Computed values

tetragonal AgPt intermetallic (#129); PET-OMAD-S (machine-learned potential); shear modulus (Hill average) 58.83 GPa; Young's modulus (Hill average) 158.2 GPa; elastic constant C11 304.4 GPa; elastic constant C12 89.26 GPa; elastic constant C13 133.8 GPa; elastic constant C33 210.3 GPa
monoclinic Cu3SnO4 (copper tin oxide) (#8); r2SCAN; sizes of spin moments (with spin-orbit coupling, Cu) 0.28 μB; net spin moment (with spin-orbit coupling) 1.00 μB per formula unit
monoclinic MgSr2TeO6 (#12), N-on-O substitution (N_O), site 8j at 0.02 0.26 0.28; r2SCAN with HSE06 band edges; transition level above valence band (+1/0) 1.38 eV; transition level below conduction band (+1/0) 3.20 eV; transition level above valence band (0/-1) 2.37 eV; transition level below conduction band (0/-1) 2.22 eV
orthorhombic Ca5Sn2As6 (calcium tin arsenide) (#55), antisite As on the Sn sublattice (As_Sn); HSE06; transition level above valence band (+1/0) 0.39 eV; transition level below conduction band (+1/0) 0.41 eV; transition level above valence band (0/-1) 0.59 eV; transition level below conduction band (0/-1) 0.21 eV
monoclinic RbCoScS3 (rubidium cobalt scandium sulfide) (#11); r2SCAN shifted to the HSE06 gap; refractive index at long wavelengths 2.20; electronic permittivity 4.82; refractive index at 589 nm 2.35; birefringence at long wavelengths 0.263; birefringence at 589 nm 0.396; onset of direct absorption at 1 per μm 2.74 eV
orthorhombic Y10SiSb5 (#26); r2SCAN+rVV10; electrons per atom (filled shells, Y 4d) 2.1; band centre from the Fermi level (filled shells, Y 4d) -1.89 eV; electrons per atom (filled shells, Si 3p) 3.2; band centre from the Fermi level (filled shells, Si 3p) -2.17 eV; electrons per atom (filled shells, Sb 5s) 1.5; band centre from the Fermi level (filled shells, Sb 5s) -9.86 eV
orthorhombic TiMn3Ca3SrO12 (#38); r2SCAN; Curie Weiss temperature -404 K
LaZn(110) (Pm-3m)/Zn2V2O7(110) (C2/m) stack; r2SCAN+rVV10 (remark: this method failed a lab check: work of separation); work of separation 2.30 J/m²
tetragonal NdPt3B (neodymium platinum boride) (#99), holes in the valence band; r2SCAN with spin–orbit coupling (remark: The undoped crystal's own electrons and holes change the coefficient by 10 μV/K or more up to 10²¹ per cm³ at 300 K, up to 10²¹ at 600 K and up to 10²¹ at 900 K, and the second set's often at heavier doping and lower temperature too. Those values, of which some even have their sign reversed, hang on the overlap, and on giving electrons and holes the same relaxation time. r2SCAN can close a real gap. In the DFT code and without spin-orbit coupling, HSE06 gives these bands no gap); Seebeck coefficient at 600 K (doping 1e+18 per cm³) -4 μV/K; Seebeck coefficient at 600 K (doping 1e+19 per cm³) -4 μV/K; Seebeck coefficient at 600 K (doping 1e+20 per cm³) -3 μV/K; Seebeck coefficient at 600 K (doping 1e+21 per cm³) 1 μV/K
H3BOF4 (P-1), at 6 GPa; HSE06+D3(BJ); volume 7.6 Å³ per atom; vs experiment: H3BOF4 (P-1) at ambient pressure: volume 9.84 Å³/atom (diffraction)
orthorhombic BaCaZnSb2 (barium calcium zinc antimonide) (#36); r2SCAN+rVV10; energy above hull 0.0 meV/atom; cohesive energy 3.39 eV/atom; density 5.19 g/cm³; formation energy with spin-orbit coupling -1.043 eV/atom
NaBa2AmO6 (Fm-3m); r2SCAN; nearest neighbours (Am–O) 1.97 Å; nearest neighbours (Na–O) 2.27 Å; nearest neighbours (Ba–O) 3.00 Å
monoclinic Bi2Ba2O2Te3 (#12), at 600 K; r2SCAN+rVV10; cubic forces at classical thermal displacements percent of harmonic 29; four phonon percent of heat carrying phonons scattering 21; tunnelling percent of conductivity 18
(110)-oriented zinc-blende BeTe surface, terminated by BeTe over BeTe; r2SCAN; surface energy 0.45 J/m²
tetragonal Cu2InAlTe4 (copper indium aluminum telluride) (#82); r2SCAN+rVV10; mean Bader basin volume (Cu) 17.0 Å³; mean Bader basin volume (In) 24.1 Å³; mean Bader basin volume (Al) 8.8 Å³; mean Bader basin volume (Te) 40.0 Å³
tetragonal Ga2SbP (#122), holes in the valence band; HSE06 with spin–orbit coupling; highest power factor over relaxation time (300 K) 6.7 ×10¹⁰ W/(m K² s); highest power factor over relaxation time (600 K) 25 ×10¹⁰ W/(m K² s); highest power factor over relaxation time (900 K) 51 ×10¹⁰ W/(m K² s)
monoclinic FeAl7Mo8O24 (iron aluminum molybdenum oxide) (#6); r2SCAN+U; density 4.81 g/cm³; energy above competing phases 91 meV/atom
cubic NbO (niobium oxide) (#221); PBEsol+DMFT; largest lasting moment of a d shell in the paramagnet 0.099 μB; largest instantaneous moment of a d shell 1.580 μB
monoclinic CuPtCl5 (copper platinum chloride) (#15); r2SCAN+rVV10; formation energy -0.65 eV per atom
O-terminated diamond(111) contacted by Cu; r2SCAN; interface energy -0.79 J/m²
triclinic Sc2SbAsO8 (#2); HSE06; median energy of the optical transitions 10.35 eV
DyRuGa3 (Pm-3m); r2SCAN; interband ε2 (3 eV) 15; interband ε2 (5 eV) 10
melt-quenched amorphous In2O3–SiO2–SnO2 (72.4 mol% In2O3, 17.2 mol% SiO2, 10.3 mol% SnO2); r2SCAN+rVV10 (remark: a learned potential made the glass; this method failed its lab check; its conductivities tend to be low); Allen-Feldman thermal conductivity at 300 K 0.733 W/(m K); thermal diffusivity at 300 K 0.303 mm²/s
orthorhombic La5SbSe4 (#71); r2SCAN+rVV10; plasma frequency 4.29 eV; rms Fermi velocity 6.18 ×10⁵ m/s; resistivity times mean free path 17.1 ×10⁻¹⁶ Ω m²; lowest plasma frequency 3.70 eV; highest plasma frequency 4.82 eV; resistivity times mean free path along best axis 14.2 ×10⁻¹⁶ Ω m²